Calculated properties

According to rev-vdW-DF2, Ge2SSe3 (space group Cm) has a V/N of 29 Å3/atom. At the r2SCAN+rVV10 level, C11H10Br2O2 (space group P-1) shows a V/N of 11 Å3/atom. According to PET-OMat-S (machine-learned potential), Al₄RuCo₂Pt (space group I4/mmm) has a V/N of 13 Å3/atom. At the r2SCAN meta-GGA level, LaSc2ZrO (space group P4/mmm) shows a V/N of 21 Å3/atom. At the r2SCAN+rVV10 level, C10H17AuCuN6O (space group P-1) shows a V/N of 10 Å3/atom. At the r2SCAN meta-GGA level, RuCo₃La₂ (space group Cm) shows a V/N of 18 Å3/atom. At the r2SCAN meta-GGA level, Ni₃Fe₅ (space group P4/mmm) shows a V/N of 11 Å3/atom. According to r2SCAN meta-GGA, V₂Ag₂MgBaO₈ (space group P3̄) has a V/N of 14 Å3/atom. According to r2SCAN+D4, antifluorite Li₂O has a V/N of 8 Å3/atom. Measurements on it find a volume of 8.19 Å³/atom (diffraction). According to DFT (PBEsol), IrLaAs (space group I4₁md) (-2% (100) biaxial strain) has a V/N of 21 Å3/atom. At the HSE06+D3 level, C₄H₆O₂ (space group P2₁/c) (pressure: 1.5 GPa) shows a V/N of 8 Å3/atom. In the lab, C4H6O2 (P21/c) at ambient pressure shows a volume of 8.96 Å³/atom (180 K, diffraction). According to r2SCAN meta-GGA, AlGa₂NP₂ (space group P3m1) (+3% (0001) biaxial strain) has a V/N of 18 Å3/atom.